First-principles data

| Compound | Space group | Case | Method | Result | experimental value |
|---|---|---|---|---|---|
| fluorite-type BaCl2 | - | - | LDA | shear modulus (Hill average) 13.61 GPa; Young's modulus (Hill average) 36.58 GPa; elastic constant C11 62.05 GPa; elastic constant C12 27.41 GPa; elastic constant C44 11.58 GPa | - |
| Bi3IBr | C2/m | - | r²SCAN+rVV10 | energy above competing phases 20 meV/atom | - |
| SrAg2 | Imma | - | r²SCAN+rVV10 | magnetic moment 0.00 μB per atom | - |
| FeVOF6 | P21 | - | r²SCAN+rVV10 | density 3.23 g/cm³; cohesive energy 4.76 eV/atom | - |
| Li5Nd3C2 | P4/mmm | compare: mixture | PBEsol against the same mixture | energy in PBEsol above the mixture of its competing phases 34 meV per atom | - |
| L10 TiGa | P4/mmm | - | GGA-PBE | formation energy -0.46 eV per atom | - |
| zinc-blende InP | F-43m | +1% biaxial strain in the (110) plane | Vashishta (force field) | volume 25.6 Å³ per atom | unstrained InP (F-43m): volume 25.03 Å³/atom (diffraction) |
| BeCdSSe | P3m1 | under biaxial strain of -3.6% in the (0001) plane, other dimensions fixed | GGA-PBEsol | calculated smallest direct gap 0.731 eV | - |